First-principles data

Experimentally, BaFe4Sb12 (Im-3) has a band gap of 0 eV (filled skutterudite, a metal, no gap) and a Sommerfeld coefficient of 104 mJ/(mol K²) (filled skutterudite, C/T extrapolated to 0 K). PBEsol+DMFT at 600 K with a fixed double counting, paramagnetic predicts that BaFe4Sb12 (Im-3) has a DMFT bandgap Eg in the PM phase of 0.0 eV, a mass enhancement m*/m from DFT+DMFT of 1.6, a γ_DMFT per f.u. of 109.4 mJ/(mol K²), a DMFT local moment μ_loc (instantaneous) of 1.77 μ_B and a long-time local moment from DMFT of 0.7 μ_B. Experimentally, Sr2RuO4 (K2NiF4-type, I4/mmm) has a Sommerfeld coefficient of 38.99 mJ/(mol K²) (specific heat). PBEsol+DMFT at 600 K, paramagnetic predicts that layered perovskite Sr2RuO4 (I4/mmm) (double counting: following, kelvin: 600) has a DMFT bandgap Eg in the PM phase of 0.0 eV, a mass enhancement m*/m from DFT+DMFT of 2.2, a γ_DMFT per f.u. of 21.1 mJ/(mol K²), a maximum persistent local magnetic moment along one axis in the paramagnetic state (DMFT) of 1.0 μ_B and a largest unscreened (instantaneous) local moment along one axis within DMFT of 1.79 μ_B. Experimentally, ScCo2 (MgCu2 type, Fd-3m) has a band gap of 0 eV (a metal, no gap) and a Sommerfeld coefficient of 24.39 mJ/(mol K²). PBEsol+DMFT at 600 K with a fixed double counting, paramagnetic predicts that ScCo2 (Fd-3m, #227) (double counting: fixed, kelvin: 600) has a DMFT bandgap Eg in the PM phase of 0.0 eV, a mass enhancement m*/m from DFT+DMFT of 1.6, a γ_DMFT per f.u. of 11.5 mJ/(mol K²), a maximum persistent local magnetic moment along one axis in the paramagnetic state (DMFT) of 0.3 μ_B and a largest unscreened (instantaneous) local moment along one axis within DMFT of 1.48 μ_B. As measured, CoSe2 (Pa-3) has a band gap of 0 eV (a metal, no gap). As measured, CoSe2 (pyrite, Pa-3) has a Sommerfeld coefficient of 18 mJ/(mol K²) (single crystal). PBEsol+DMFT at 600 K with a fixed double counting, paramagnetic predicts that cubic CoSe2 (Pa-3) (double counting: fixed, kelvin: 600) has a DMFT bandgap Eg in the PM phase of 0.0 eV, a mass enhancement m*/m from DFT+DMFT of 2.5, a γ_DMFT per f.u. of 17.3 mJ/(mol K²), a maximum persistent local magnetic moment along one axis in the paramagnetic state (DMFT) of 0.7 μ_B and a largest unscreened (instantaneous) local moment along one axis within DMFT of 1.52 μ_B. As measured, CoS2 (Pa-3) has a band gap of 0 eV (a metal, no gap) and a Sommerfeld coefficient of 21.6 mJ/(mol K²) (single crystal). PBEsol+DMFT at 300 K with a fixed double counting, paramagnetic gives CoS2 (Pa-3) (double counting: fixed, kelvin: 300) a DMFT bandgap Eg in the PM phase of 0.0 eV, a mass enhancement m*/m from DFT+DMFT of 3.6, a γ_DMFT per f.u. of 22.9 mJ/(mol K²), a maximum persistent local magnetic moment along one axis in the paramagnetic state (DMFT) of 0.7 μ_B and a largest unscreened (instantaneous) local moment along one axis within DMFT of 1.52 μ_B. In the lab, LaNiO3 (R-3c) shows a band gap of 0 eV (a metal, no gap) and a Sommerfeld coefficient of 11.7 mJ/(mol K²) (on a single crystal). PBEsol+DMFT at 600 K with a fixed double counting, paramagnetic predicts that LaNiO3 (R-3c, #167) (double counting: fixed, kelvin: 600) has a DMFT bandgap Eg in the PM phase of 0.0 eV, a mass enhancement m*/m from DFT+DMFT of 2.6, a γ_DMFT per f.u. of 9.9 mJ/(mol K²), a maximum persistent local magnetic moment along one axis in the paramagnetic state (DMFT) of 0.5 μ_B and a largest unscreened (instantaneous) local moment along one axis within DMFT of 1.35 μ_B. When LiV2O4 (Fd-3m) is measured, the Sommerfeld coefficient is 427 mJ/(mol K²) (extrapolated to 0 K, by heat-pulse calorimetry, on a polycrystal). PBEsol+DMFT at 600 K with a fixed double counting, paramagnetic gives LiV2O4 spinel (double counting: fixed, kelvin: 600) a DMFT bandgap Eg in the PM phase of 0.0 eV, a mass enhancement m*/m from DFT+DMFT of 3.4, a γ_DMFT per f.u. of 131.7 mJ/(mol K²), a maximum persistent local magnetic moment along one axis in the paramagnetic state (DMFT) of 1.2 μ_B and a largest unscreened (instantaneous) local moment along one axis within DMFT of 1.80 μ_B. In experiments on LiTi2O4 (Fd-3m), the Sommerfeld coefficient is 19.18 mJ/(mol K²) (from 8 to 20 K, from the heat capacity, on a polycrystal). PBEsol+DMFT at 600 K, paramagnetic predicts that LiTi2O4 spinel (double counting: following, kelvin: 600) has a DMFT bandgap Eg in the PM phase of 0.0 eV, a mass enhancement m*/m from DFT+DMFT of 1.5, a γ_DMFT per f.u. of 13.1 mJ/(mol K²), a maximum persistent local magnetic moment along one axis in the paramagnetic state (DMFT) of 0.2 μ_B and a largest unscreened (instantaneous) local moment along one axis within DMFT of 1.25 μ_B. In experiments on KNi2Se2 (I4/mmm), the band gap is 0 eV (metallic, no gap) and the Sommerfeld coefficient is 44 mJ/(mol K²) (with a mass enhanced only at low temperatures, from 2 to 10 K, by heat capacity, on a powder). PBEsol+DMFT at 600 K with a fixed double counting, paramagnetic gives ThCr2Si2-type KNi2Se2 (I4/mmm) a DMFT bandgap Eg in the PM phase of 0.0 eV, a mass enhancement m*/m from DFT+DMFT of 1.9, a γ_DMFT per f.u. of 27.2 mJ/(mol K²), a largest unscreened (instantaneous) local moment along one axis within DMFT of 1.07 μ_B and a maximum persistent local magnetic moment along one axis in the paramagnetic state (DMFT) of 0.3 μ_B. When TiFe (CsCl type, Pm-3m) is measured, the band gap is 0 eV (a metal, no gap) and the Sommerfeld coefficient is 0.18 mJ/(mol K²) (annealed). PBEsol+DMFT at 600 K with a fixed double counting, paramagnetic predicts that CsCl-type TiFe (double counting: fixed, kelvin: 600) has a DMFT bandgap Eg in the PM phase of 0.0 eV, a mass enhancement m*/m from DFT+DMFT of 1.3, a γ_DMFT per f.u. of 1.5 mJ/(mol K²), a maximum persistent local magnetic moment along one axis in the paramagnetic state (DMFT) of 0.1 μ_B and a largest unscreened (instantaneous) local moment along one axis within DMFT of 1.65 μ_B. Measurements on Ni3S2 (R32) find a band gap of 0 eV (a metal, no gap) and a Sommerfeld coefficient of 8.1 mJ/(mol K²) (at low temperatures, by heat-pulse calorimetry). PBEsol+DMFT at 600 K with a fixed double counting, paramagnetic predicts that rhombohedral trinickel disulphide (double counting: fixed, kelvin: 600) has a DMFT bandgap Eg in the PM phase of 0.0 eV, a mass enhancement m*/m from DFT+DMFT of 1.5, a γ_DMFT per f.u. of 7.7 mJ/(mol K²), a maximum persistent local magnetic moment along one axis in the paramagnetic state (DMFT) of 0.1 μ_B and a largest unscreened (instantaneous) local moment along one axis within DMFT of 1.04 μ_B. Experiment gives TlNi2S2 (I4/mmm) a Sommerfeld coefficient of 30.55 mJ/(mol K²) (below 6 K, from the heat capacity, on a single crystal). Experiment gives TlNi2S2 (ThCr2Si2-type tetragonal, I4/mmm) a band gap of 0 eV (metallic, no gap). PBEsol+DMFT at 600 K with a fixed double counting, paramagnetic gives TlNi2S2 (I4/mmm, #139) (double counting: fixed, kelvin: 600) a DMFT bandgap Eg in the PM phase of 0.0 eV, a mass enhancement m*/m from DFT+DMFT of 1.6, a γ_DMFT per f.u. of 16.2 mJ/(mol K²), a maximum persistent local magnetic moment along one axis in the paramagnetic state (DMFT) of 0.2 μ_B and a largest unscreened (instantaneous) local moment along one axis within DMFT of 1.07 μ_B. As measured, LiFeAs (P4/nmm) has a Sommerfeld coefficient of 9.99 mJ/(mol K²) (above the critical temperature, by relaxation calorimetry, on a single crystal). PBEsol+DMFT at 600 K with a fixed double counting, paramagnetic gives lithium iron arsenide (LiFeAs) (P4/nmm, #129) (double counting: fixed, kelvin: 600) a DMFT bandgap Eg in the PM phase of 0.0 eV, a mass enhancement m*/m from DFT+DMFT of 2.8, a γ_DMFT per f.u. of 13.1 mJ/(mol K²), a maximum persistent local magnetic moment along one axis in the paramagnetic state (DMFT) of 1.2 μ_B and a largest unscreened (instantaneous) local moment along one axis within DMFT of 2.13 μ_B. In the lab, Fe2B (I4/mcm) shows a band gap of 0 eV (a metal, no gap) and a Sommerfeld coefficient of 10.641 mJ/(mol K²). PBEsol+DMFT at 600 K with a fixed double counting, paramagnetic gives tetragonal iron hemiboride (I4/mcm, #140) (double counting: fixed, kelvin: 600) a DMFT bandgap Eg in the PM phase of 0.0 eV, a mass enhancement m*/m from DFT+DMFT of 2.5, a γ_DMFT per f.u. of 46.1 mJ/(mol K²), a long-time local moment from DMFT of 1.1 μ_B and a DMFT local moment μ_loc (instantaneous) of 2.03 μ_B. Experiment gives CaFe4Sb12 (filled skutterudite, Im-3) a band gap of 0 eV (a metal, no gap) and a Sommerfeld coefficient of 118 mJ/(mol K²) (C/T extrapolated to 0 K). PBEsol+DMFT at 600 K with a fixed double counting, paramagnetic gives CaFe4Sb12 (Im-3) (double counting: fixed, kelvin: 600) a DMFT bandgap Eg in the PM phase of 0.0 eV, a mass enhancement m*/m from DFT+DMFT of 1.6, a γ_DMFT per f.u. of 125.1 mJ/(mol K²), a maximum persistent local magnetic moment along one axis in the paramagnetic state (DMFT) of 0.7 μ_B and a largest unscreened (instantaneous) local moment along one axis within DMFT of 1.76 μ_B.